CaMg2As2 (space group P-3m1), +0.75% biaxial strain in the (0001) plane
functional: PBEsol
minimum optical phonon frequency ω_min at the Γ point (imaginary modes negative): 109.4 cm⁻¹
mean phonon thermal conductivity κph at a temperature of 300 K: 5.560 W/mK
κL (⊥ c, 300 K): 5.843 W/mK
c-axis phonon thermal conductivity κph at T = 300 K: 4.995 W/mK
lattice thermal conductivity (κxx + κyy + κzz)/3 at 300 K with one isotope per element: 5.625 W/mK

Al2BP3 (space group P3m1)
functional: PBEsol
minimum optical phonon frequency ω_min at the Γ point (imaginary modes negative): 88.61 cm⁻¹
mean phonon thermal conductivity κph at a temperature of 300 K: 29.62 W/mK
κL (⊥ c, 300 K): 29.60 W/mK
c-axis phonon thermal conductivity κph at T = 300 K: 29.66 W/mK
lattice thermal conductivity (κxx + κyy + κzz)/3 at 300 K with one isotope per element: 29.75 W/mK

NaLi2As (space group Fm-3m)
functional: PBEsol
minimum optical phonon frequency ω_min at the Γ point (imaginary modes negative): 154.5 cm⁻¹
direction-averaged optical dielectric constant: 7.936
mean phonon thermal conductivity κph at a temperature of 300 K: 4.631 W/mK
lattice thermal conductivity (κxx + κyy + κzz)/3 at 300 K with one isotope per element: 4.721 W/mK
mean long-wavelength refractive index: 2.817
Δn (ne − no): 0.000

stishovite (SiO2) (space group P4_2/mnm), ε_[110] = -1%, uniaxial
functional: PBEsol
minimum optical phonon frequency ω_min at the Γ point (imaginary modes negative): 214.8 cm⁻¹
mean phonon thermal conductivity κph at a temperature of 300 K: 86.24 W/mK
κL (⊥ c, 300 K): 69.49 W/mK
c-axis phonon thermal conductivity κph at T = 300 K: 119.8 W/mK
lattice thermal conductivity (κxx + κyy + κzz)/3 at 300 K with one isotope per element: 88.20 W/mK
observed: unstrained SiO2 (P42/mnm): thermal conductivity 80 W/(m K) (single crystal, 295 K, time-domain thermoreflectance)

CaC2 (space group I4/mmm), +1.6% biaxial strain in the (100) plane
functional: PET-OMAD-S (machine-learned potential)
minimum optical phonon frequency ω_min at the Γ point (imaginary modes negative): 218.8 cm⁻¹

CdZnS2 (space group P-4m2)
functional: PBEsol
minimum optical phonon frequency ω_min at the Γ point (imaginary modes negative): 67.23 cm⁻¹

B3PAsSb (space group Imm2)
functional: PET-OMAD-S (machine-learned potential)
minimum optical phonon frequency ω_min at the Γ point (imaginary modes negative): 130.2 cm⁻¹
mean phonon thermal conductivity κph at a temperature of 300 K: 153.6 W/mK
lattice thermal conductivity (κxx + κyy + κzz)/3 at 300 K with one isotope per element: 174.6 W/mK

w-BN (space group P6_3mc)
functional: non-SCC DFTB (tight binding)
minimum optical phonon frequency ω_min at the Γ point (imaginary modes negative): 461.7 cm⁻¹

antiperovskite Sr3NSb
functional: LDA
minimum optical phonon frequency ω_min at the Γ point (imaginary modes negative): 76.36 cm⁻¹

NbW2 (space group P-3m1)
functional: PBEsol
minimum optical phonon frequency ω_min at the Γ point (imaginary modes negative): 156.4 cm⁻¹
phonon contribution to the basal-plane electrical resistivity at 300 K: 3.590 uOhm cm
phonon-limited resistivity along the c axis at 300 K: 3.733 uOhm cm
electron-phonon interaction constant lambda: 0.204
mean free path le of conduction electrons at 300 K: 23.22 nm

TlBiSe2 (space group I4/mcm)
functional: PET-OMAD-S (machine-learned potential)
minimum optical phonon frequency ω_min at the Γ point (imaginary modes negative): 19.92 cm⁻¹

B1 TaC, (001) biaxial strain, ε = +1.6%
functional: PET-OMAD-S (machine-learned potential)
minimum optical phonon frequency ω_min at the Γ point (imaginary modes negative): 512.2 cm⁻¹

B3 ZnO, (111) biaxial strain, ε = +3%
functional: PBEsol
minimum optical phonon frequency ω_min at the Γ point (imaginary modes negative): 352.8 cm⁻¹
mean phonon thermal conductivity κph at a temperature of 300 K: 46.51 W/mK
κL (⊥ c, 300 K): 48.10 W/mK
c-axis phonon thermal conductivity κph at T = 300 K: 43.33 W/mK
lattice thermal conductivity (κxx + κyy + κzz)/3 at 300 K with one isotope per element: 50.57 W/mK
observed: unstrained ZnO (P63mc): thermal conductivity 54 W/(m K) (single crystal, along c, 300 K); unstrained ZnO (wurtzite, P63mc): thermal conductivity 60 W/(m K) (300 K), thermal conductivity 60 W/(m K) (in the basal plane)

VWSi4 (space group P4/mmm)
functional: PET-OMAD-S (machine-learned potential)
minimum optical phonon frequency ω_min at the Γ point (imaginary modes negative): 172.7 cm⁻¹

C11b HfPd2
functional: PET-OMAD-S (machine-learned potential)
minimum optical phonon frequency ω_min at the Γ point (imaginary modes negative): 130.4 cm⁻¹

NiSi2 (space group Fm-3m)
functional: PBE
minimum optical phonon frequency ω_min at the Γ point (imaginary modes negative): 296.6 cm⁻¹

Al2AsSb (space group P-4m2), (001) biaxial strain, ε = -2%
functional: PET-OMat-S (machine-learned potential)
minimum optical phonon frequency ω_min at the Γ point (imaginary modes negative): 74.71 cm⁻¹

cubic BaF2
functional: PBEsol
minimum optical phonon frequency ω_min at the Γ point (imaginary modes negative): 182.1 cm⁻¹
direction-averaged optical dielectric constant: 2.416
mean phonon thermal conductivity κph at a temperature of 300 K: 6.648 W/mK
lattice thermal conductivity (κxx + κyy + κzz)/3 at 300 K with one isotope per element: 6.663 W/mK
mean long-wavelength refractive index: 1.554
Δn (ne − no): 0.000
observed: electronic permittivity 2.15 (fluorite, 298 K), thermal conductivity 0.109 W/(cm K) (single crystal, 305 K), refractive index 1.48

NaCl-type BaS, (110) biaxial strain, ε = -2.4%
functional: PBEsol
minimum optical phonon frequency ω_min at the Γ point (imaginary modes negative): 141.3 cm⁻¹
direction-averaged optical dielectric constant: 5.146
mean long-wavelength refractive index: 2.269
observed: unstrained BaS (Fm-3m): refractive index 2.155 (at 589 nm); unstrained BaS (rock-salt, Fm-3m): electronic permittivity 4.64

tetragonal CsO2 (space group I4/mmm)
functional: PBEsol
minimum optical phonon frequency ω_min at the Γ point (imaginary modes negative): 129.9 cm⁻¹

Mo2NbCN2 (space group P3m1)
functional: PET-OMat-S (machine-learned potential)
minimum optical phonon frequency ω_min at the Γ point (imaginary modes negative): 142.5 cm⁻¹

Ta2PtAl5 (space group P4/mmm)
functional: PET-OMAD-S (machine-learned potential)
minimum optical phonon frequency ω_min at the Γ point (imaginary modes negative): 40.11 cm⁻¹

LaVBN (space group P4/nmm)
functional: r²SCAN
remark: doubtful
minimum optical phonon frequency ω_min at the Γ point (imaginary modes negative): 105.0 cm⁻¹

2H-CuAlO2 (space group P6_3/mmc), (0001) biaxial strain, ε = -3.6%
functional: r²SCAN
minimum optical phonon frequency ω_min at the Γ point (imaginary modes negative): 77.77 cm⁻¹

fluorite-type LuH2
functional: PET-MAD-S 1.6 (machine-learned potential)
minimum optical phonon frequency ω_min at the Γ point (imaginary modes negative): 1086 cm⁻¹

CsCl-type PdCu, (001) biaxial strain, ε = +1.2%
functional: SevenNet-0 (machine-learned potential)
minimum optical phonon frequency ω_min at the Γ point (imaginary modes negative): 192.3 cm⁻¹

MoGeSi (space group P4/nmm)
functional: r²SCAN
minimum optical phonon frequency ω_min at the Γ point (imaginary modes negative): 155.0 cm⁻¹

LiAgTa2O6 (space group R3)
functional: SevenNet-l3i5 (machine-learned potential)
minimum optical phonon frequency ω_min at the Γ point (imaginary modes negative): 70.63 cm⁻¹

Bi2O2Se (space group I4/mmm), ε_[001] = -0.8%, uniaxial
functional: PBEsol
minimum optical phonon frequency ω_min at the Γ point (imaginary modes negative): 55.61 cm⁻¹

TiW (space group Cmmm), +1% biaxial strain in the (001) plane
functional: PET-OMat-S (machine-learned potential)
minimum optical phonon frequency ω_min at the Γ point (imaginary modes negative): 144.7 cm⁻¹

Pt2CuIn (space group P4/mmm)
functional: PBEsol
minimum optical phonon frequency ω_min at the Γ point (imaginary modes negative): 98.68 cm⁻¹

A15 Ti3Ir
functional: PBEsol
minimum optical phonon frequency ω_min at the Γ point (imaginary modes negative): 114.0 cm⁻¹